1. YPt<sub>2</sub>Sn [P6<sub>3</sub>/mmc, no. 194]: r²SCAN average volume per atom 20.2 A^3/atom
2. Ba<sub>3</sub>Zn<sub>8</sub>In<sub>3</sub> [Immm, no. 71]: r²SCAN average volume per atom 24.0 A^3/atom
3. orthorhombic CsPbBr<sub>3</sub> [Pnma, no. 62], -1.5% biaxial strain in the (010) plane: PET-MAD-S 1.6 (machine-learned potential) average volume per atom 37.8 A^3/atom [experimental value: unstrained CsPbBr3 (Pnma): volume 39.83 Å³/atom (diffraction)]
4. Ru2NiAl [Fm-3m], -0.5% biaxial strain in the (001) plane: r²SCAN average volume per atom 12.7 A^3/atom
5. Co2Ni3Pt5Cu6 [P1], P1 order with 47% unlike pairs: GGA-PBEsol average volume per atom 12.4 A^3/atom
6. Rb2SrSn2S4 [C2/m], -1% biaxial strain in the (001) plane: HSE average volume per atom 30.5 A^3/atom
7. Na<sub>2</sub>Pd<sub>3</sub>O<sub>4</sub> [Immm, no. 71], +2% uniaxial strain along [001]: r²SCAN+D3(BJ) average volume per atom 12.1 A^3/atom
8. SiS<sub>2</sub> [Pa-3, no. 205]: r²SCAN+D4 average volume per atom 15.5 A^3/atom [experimental value: SiS2 (I-42d): volume 21.34 Å³/atom (diffraction)]
9. Ba<sub>3</sub>Au<sub>4</sub> [Immm, no. 71]: r²SCAN average volume per atom 31.9 A^3/atom
10. beta-RbCuC<sub>2</sub>: DFT-LDA average volume per atom 23.2 A^3/atom [experimental value: volume 24.47 Å³/atom (diffraction)]
11. MgCd<sub>2</sub>S<sub>3</sub> [P-3m1, no. 164], -1.5% biaxial strain in the (0001) plane: r²SCAN+D4 average volume per atom 18.9 A^3/atom
12. As<sub>3</sub>N<sub>5</sub> [C2/c, no. 15], at 20 GPa: HSE average volume per atom 11.3 A^3/atom
13. Y<sub>7</sub>ScO<sub>12</sub> [C2/c, no. 15]: HSE average volume per atom 14.4 A^3/atom
14. Hf<sub>2</sub>TiCoV<sub>4</sub>Ge<sub>4</sub> [Amm2, no. 38], at 15 GPa: PET-OMat-S (machine-learned potential) average volume per atom 14.4 A^3/atom
15. Pd<sub>2</sub>Al [I4/mmm, no. 139]: BLYP average volume per atom 15.6 A^3/atom
16. weberite Na<sub>2</sub>MgInF<sub>7</sub>: r²SCAN average volume per atom 12.6 A^3/atom [experimental value: volume 13.16 Å³/atom (diffraction)]
17. Ga<sub>2</sub>SbSe [R-3m, no. 166]: r²SCAN average volume per atom 22.1 A^3/atom
18. C<sub>6</sub>H<sub>4</sub>S<sub>4</sub> [P-1, no. 2]: r²SCAN+D3(BJ) average volume per atom 14.2 A^3/atom [experimental value: volume 14.46 Å³/atom (100 K, diffraction)]
19. SrPdAlSi2 [I-4m2]: r²SCAN+rVV10 average volume per atom 18.5 A^3/atom
20. Co<sub>3</sub>OF<sub>5</sub> [Pm, no. 6]: r²SCAN+U average volume per atom 11.2 A^3/atom
21. K<sub>3</sub>BaCe<sub>2</sub>O<sub>6</sub> [C2/m, no. 12]: r²SCAN+U average volume per atom 18.5 A^3/atom
22. Sr3Lu2O6 [I4/mmm]: r²SCAN average volume per atom 16.4 A^3/atom
23. wurtzite MgSe, -4.5% biaxial strain in the (10-10) plane: BLYP average volume per atom 26.8 A^3/atom
24. Cr<sub>4</sub>CoRh [F-43m, no. 216], 1 + 1 superlattice: GGA-PBEsol average volume per atom 11.5 A^3/atom